Calculated properties

[vdW-DF2] LaAgOSe in P4/nmm, No. 129: θD from the mean sound velocity = 246.5 K
[r2SCAN+rVV10] WP4O13 in P-1, No. 2: stiffness matrix element C24 = 4.6 GPa, stiffness matrix element C25 = -1.6 GPa, stiffness matrix element C26 = -14.0 GPa, stiffness matrix element C34 = -3.4 GPa, stiffness matrix element C35 = -1.6 GPa, stiffness matrix element C36 = -11.2 GPa
[DFT (r2SCAN)] MgLuAu2Zn2 in P-3m1, No. 164: mean atomic volume = 18.3 Å³ per atom
[DFT (r2SCAN)] BaNiAs2 in Fmm2, No. 42: (ρλ)_max (worst transport axis) = 180 ×10⁻¹⁶ Ω m²
[hybrid DFT (HSE06)] 2Ha-TaSe2: calculated band gap = 0.50 eV [expt.: band gap 0 eV (a metal, no gap)]
[DFT (r2SCAN)] ErPdSb in F-43m (remark: signs depend on the cell's orientation): piezoelectric constant e14 = 0.33 C/m2
[DFT (r2SCAN)] MgRh2Sn4 in R-3m, No. 166: density of states at the Fermi level with spin-orbit coupling = 0.42 per eV per atom
[DFT (r2SCAN)] Mn5B6 in Cmmm, No. 65, (010) facet, Mn-terminated, with B and B beneath: averaged surface energy E_surf = 2.32 J/m^2, average tensile surface stress (τ11 + τ22)/2 = 0.2 N/m
[r2SCAN+DMFT at 600 K] GaTi8N4 in I4/m, No. 87: minimum of the magnetic-ion character at the VBM and at the CBM (DMFT, 0 if gapless or if the gap is set by a wide band) = 0.00 %
[r2SCAN+rVV10] Tl3Nd2AcTe6 in C2/m, No. 12: average volume of thallium atoms by Bader partitioning = 32.7 Å^3, average volume of neodymium atoms by Bader partitioning = 21.8 Å^3, average volume of actinium atoms by Bader partitioning = 27.3 Å^3, average volume of tellurium atoms by Bader partitioning = 46.1 Å^3
[r2SCAN+rVV10] K2CmCl5 in Pnma, No. 62: centre of gravity of the occupied Cl 3p states with respect to the top of the valence band = -1.29 eV
[DFT (r2SCAN)] BaSrF4 in I41/amd, No. 141: basal-plane hole effective mass = 3.7 mₑ
[DFT (r2SCAN)] Pd7Ge in Fm-3m: imaginary part of the dielectric constant due to interband transitions at 3 eV = 15, imaginary part of the dielectric constant due to interband transitions at 5 eV = 6.5
[DFT (r2SCAN)] Ba3CaF8 in I4/mmm, No. 139: basal-plane hole effective mass = 4.8 mₑ, effective hole mass along the crystallographic c axis = 4.2 mₑ
[RPBE] YMgCo2Ni2 in Imm2, No. 44, (011) facet: RPBE molecular adsorption energy of N2 = -0.83 eV
[r2SCAN with spin–orbit coupling] Mn2Rh3Si in Cmmm, No. 65: MCA constant = 0.25 MJ/m³, dimensionless magnetic hardness (κ) = 0.42, theoretical maximum energy product = 329 kJ/m³, spin magnetization μ₀M = 1.34 T
[DFT (r2SCAN)] Ta12MoO33 in C2: DOS effective mass md* of the conduction band = 0.95 mₑ, effective density of states in the conduction band at 300 K = 2.3e+19 cm⁻³, energy separation to the next conduction band = 0.05 eV, mh* = 12 mₑ, valence band DOS mass = 8.2 mₑ, Nv at 300 K = 5.9e+20 cm⁻³
[HSE06 with spin–orbit coupling] Ag2GeS3 in Cmc21, No. 36: thermopower S (undoped, a direction, 900 K) = -511 μV K⁻¹, Seebeck coefficient along b at zero doping and T = 900 K = -718 μV K⁻¹, thermoelectric power of the undoped crystal parallel to the c axis at 900 K = -719 μV K⁻¹
[r2SCAN+rVV10] RbS3 in P-1, No. 2: shortest S–S distance = 1.97 Å, Rb–S nearest-neighbor distance = 3.40 Å
[DFT (r2SCAN)] FrRbSnO3 in C2/c, No. 15: mean net atomic charge of Fr from Bader analysis = 0.85 e, mean net atomic charge of Rb from Bader analysis = 0.84 e, mean net atomic charge of Sn from Bader analysis = 2.36 e, mean net atomic charge of O from Bader analysis = -1.35 e
[DFT (r2SCAN)] BaIn4F12 in Im-3m, No. 229: average interband contribution to Im(ε) in the 800–2500 nm range = 1.7
[hybrid DFT (HSE06)] SrNF in C2/m: calculated minimum direct band gap = 2.35 eV
[DFT (r2SCAN)] CeAg2TeO6 in R-3: ΔE_hull = 2 meV/atom, cohesive energy (E_coh) = 4.49 eV per atom, mass density = 7.21 g/cm^3, formation energy with SOC = -1.582 eV per atom
[PET-MAD-S 1.6 (machine-learned potential)] CdHgZn2TeSe3 in Pm: mean atomic volume = 27.3 Å³ per atom
[MACE-MPA-0 (machine-learned potential)] KLiMgO2 in C2/m, No. 12: mean atomic volume = 13.7 Å³ per atom
[r2SCAN+U] Li2FeAlO4 in I-4, No. 82: ΔHf = -2.44 eV per atom
[DFT (r2SCAN)] Gd2MoO6 in I41/acd (remark: without LO-TO splitting): highest Γ-point phonon frequency = 915 cm^-1
[MACE-MPA-0 (machine-learned potential)] CuAl2-type In2Cu in I4/mcm, No. 140, +3% shear deformation between [001] and [100]: frequency of the lowest Γ-point optical mode (negative values denote imaginary frequencies) = 60.72 cm^-1
[hybrid DFT (HSE06)] denningite-type CuMnTe4O10: electronic contribution to the dielectric constant = 3.96, RI = 1.99, birefringence Δn = 0.259, optical reflectivity at photon energies below Eg = 0.110, electronic part of the polarisability (αel) = 29.2 Å³ per formula unit
[DFT (r2SCAN)] Ba2CaReO6 in P-1: mean Re spin moment together with the spin it induces in its surroundings = 1 μB
[r2SCAN+U] SrCo(SeO4)2 in R-3, No. 148: Sr RMS displacement per axis at 0 K = 0.050 Å, Co RMS displacement per axis at 0 K = 0.043 Å, Se RMS displacement per axis at 0 K = 0.037 Å, O RMS displacement per axis at 0 K = 0.062 Å
[DFT (r2SCAN)] Mn2AlC in R-3m, No. 166: lowest Γ-point optical vibrational wavenumber = 166 cm^-1, maximum zone-center phonon frequency without the nonanalytic correction = 629 cm^-1